{"compound": "Cs2Ag2TiS4", "space_group": "P42/mcm", "experiment": "volume 27.35 Å³/atom (153 K, diffraction)", "method": "HSEsol", "volume per atom [A^3/atom]": 27.0}
{"compound": "AcNiSb", "space_group": "P63/mmc", "method": "HSE06 hybrid DFT", "calculated bandgap energy [eV]": 0.00}